MgZrAg (P4/nmm) by r2SCAN meta-GGA -> E_form -0.14 eV atom⁻¹
PtCaTeO6 (P312, no. 149), temperature: 300, mass of: Ca, mass: 138.9 by Boltzmann equation in r²SCAN, with Ca's mass set to 138.9 -> directionally averaged κL at 300 K from the r2SCAN phonon BTE with one element's mass altered 11.66 W/mK, largest principal value of the r2SCAN BTE lattice thermal conductivity tensor at 300 K with the mass of one element artificially altered 14.65 W/mK, lattice thermal conductivity along the least conductive direction at 300 K (BTE, r2SCAN, one element's atomic mass modified) 5.66 W/mK, ratio of maximum to minimum directional lattice thermal conductivity at 300 K from the Boltzmann transport equation with r2SCAN and an altered atomic mass for one element 2.59, direction-averaged κL at 300 K without isotope scattering (r2SCAN phonon BTE, modified atomic mass for one element) 11.97 W/mK, mean relative phonon linewidth at 300 K (BTE, r2SCAN, one element's mass changed) 0.61 %
In2Sc4O9 (P-3c1, no. 165) by r2SCAN meta-GGA -> volume 12.0 Å³/atom
C2H12Cl2N8O10Sr (P-1, no. 2) by r²SCAN+rVV10 -> ⟨q_Bader⟩(Sr) 1.68 e, ⟨q_Bader⟩(C) 2.01 e, ⟨q_Bader⟩(O) -1.11 e, ⟨q_Bader⟩(N) -0.82 e, ⟨q_Bader⟩(H) 0.44 e, ⟨q_Bader⟩(Cl) 3.33 e
Os2Re2ZrY (P3m1, no. 156) by r2SCAN meta-GGA -> E_form -0.35 eV atom⁻¹
Zn3YSi (I4mm, no. 107) by r2SCAN meta-GGA -> density of states at the Fermi level 0.18 per eV per atom
AlPd2LaMg(100) surface (P4/nmm, no. 129), 10.7 Å film by r2SCAN meta-GGA -> vacuum work function 3.47 eV
Sn3CaS4 (Pm, no. 6) by r²SCAN and r²SCAN+rVV10 (remark: signs depend on the cell's orientation) -> ionic part of the EO coefficient r62 -8.92 pm/V, ionic part of the EO coefficient r11 -8.03 pm/V, ionic part of the EO coefficient r53 -3.50 pm/V, ionic part of the EO coefficient r21 -3.42 pm/V, ionic part of the EO coefficient r51 1.33 pm/V, ionic part of the EO coefficient r33 5.46 pm/V
Sr2MnPaO6 (I4/mmm) by r²SCAN+U -> magnetic moment 0.00 μ_B/atom
Mn3V6Ti2Hf (Immm, no. 71) by HSE06 hybrid DFT -> volume 13.5 Å³/atom
Ac2BiH3 (C2/m) by r2SCAN meta-GGA -> E_hull 21 meV atom⁻¹, cohesive energy 3.59 eV atom⁻¹, theoretical density 8.48 g/cm^3, heat of formation with spin-orbit effects included -0.856 eV atom⁻¹
ZnNi9O4(OH)8F4 (P2/m) by r²SCAN+U (remark: the magnetic order is undecided) -> magnetic moment 0.18 μ_B/atom
Y2Rh3PtGa4 (P-4m2) by r2SCAN meta-GGA -> total DOS at the Fermi energy calculated with SOC 0.45 per eV per atom
ScAgSrSe2S (Cmcm, no. 63) by r2SCAN meta-GGA -> shear modulus 30.0 GPa, elastic modulus (E) 76.5 GPa, Poisson's ratio ν 0.27, theoretical density 5.16 g/cm^3, hydrostatic bulk modulus 56.3 GPa, elastic anisotropy index Aᵁ 0.19
CeB2O4F (Pbca, no. 61) by r²SCAN+U -> elastic tensor component C11 132 GPa, elastic tensor component C12 42.1 GPa, elastic tensor component C13 34.8 GPa, elastic tensor component C22 166 GPa, elastic tensor component C23 88.1 GPa, elastic tensor component C33 187 GPa
RbCl(110) covered by CaZrO3(001) by r²SCAN+rVV10 -> work of separation 0.48 J/m², shortest interfacial contact distance 2.81 angstrom, interface dipole potential 1.20 eV
In2GeSTe2(11-20) surface (P3m1, no. 156), 8.3 Å film by HSE06 hybrid DFT -> computed bandgap 0.00 eV
AlIn3SbP3 (Pmm2, no. 25) by HSE06 hybrid DFT -> lowest zone-centre optic mode frequency (negative when imaginary) 64.08 cm⁻¹
Nb4Sr3O12(100) surface (Im-3, no. 204) by r2SCAN meta-GGA -> E_surf 1.14 J/m²
SnMgGe2O6 (R3, no. 146), sheet, 1 layer by vdW-DF2 (remark: doubtful: this method may have relaxed the cell to another structure than the given one) -> cleavage energy Ecl 0.23 J/m²
Cr2PrNaO8 (I-4m2, no. 119) by r²SCAN shifted to the HSE06 gap -> ordinary index no at 589 nm (E ⊥ c) 2.09, real part of the refractive index for E ∥ c at 589 nm 2.22
CuAgF6 (P312, no. 149) by r2SCAN meta-GGA -> magnetic moment 0.00 μ_B/atom
Au2Y(110) surface (I4/mmm, no. 139), top layer Au2Y, then Au2Y by r2SCAN meta-GGA -> outward shift δz of outer Y atoms with respect to mid-slab 0.04 angstrom, outward shift δz of outer Au atoms with respect to mid-slab -0.06 angstrom
4H-SiC (P63mc, no. 186), v(C), site 2a at 0 0 0.19 by r²SCAN with HSE06 band edges -> (-/2-) CTL above the VBM 2.81 eV, (-/2-) CTL below the CBM 0.33 eV
Zn4Au2Pt3Rh3 (I4/mmm, no. 139), -0.8% uniaxial strain along [001] by r2SCAN meta-GGA -> lowest zone-centre optic mode frequency (negative when imaginary) 70.14 cm⁻¹
Ti2LaKO6 (C2/m, no. 12), -2% uniaxial strain along [010] by PBEsol+DMFT -> highest long-lived on-site d-electron moment in the paramagnetic (PM) phase 0.030 Bohr magnetons, highest instantaneous on-site magnetic moment of the d electrons 1.203 Bohr magnetons
2H-MoS2 (P63/mmc, no. 194), P(S), in the growth that favours it most by r²SCAN+rVV10 with HSE06 band edges -> formation energy in the 0 charge state with the Fermi level at the valence band maximum 1.30 eV, formation energy in the -1 charge state with the Fermi level at the valence band maximum 1.39 eV
Hf3CS3 (I4132, no. 214) by r2SCAN meta-GGA -> magnetic moment 0.00 μ_B/atom
Pt2Fe2O7 (Fd-3m, no. 227) by r²SCAN+U -> bulk modulus B 228 GPa
ε-InAu3 by r2SCAN meta-GGA -> a 4.726 angstrom, cell parameter along the b axis 6.025 angstrom, c-axis length 5.171 angstrom, theoretical density 15.92 g/cm^3, average nearest-neighbor distance 2.914 angstrom, minimum nearest-neighbour distance 2.911 angstrom [expt.: a = 4.746, b = 5.864, c = 5.168 Å (X-ray diffraction, on the paper's own axes)]
AlSrGeF (P4/nmm, no. 129) by r2SCAN meta-GGA -> F 2p electron count per atom (filled states) 5.8, EF-referenced center of mass of the occupied F 2p partial DOS -6.64 eV
Ni2Si (Fm-3m, no. 225), on the lattice of Pd2Si by GGA-PBEsol -> mean density of states in a window of roughly ±0.2 eV centred on EF 0.836 states/eV per atom, average Fermi velocity 3.946 10⁵ m/s, largest single-site spin moment (m_max) 0.000 Bohr magnetons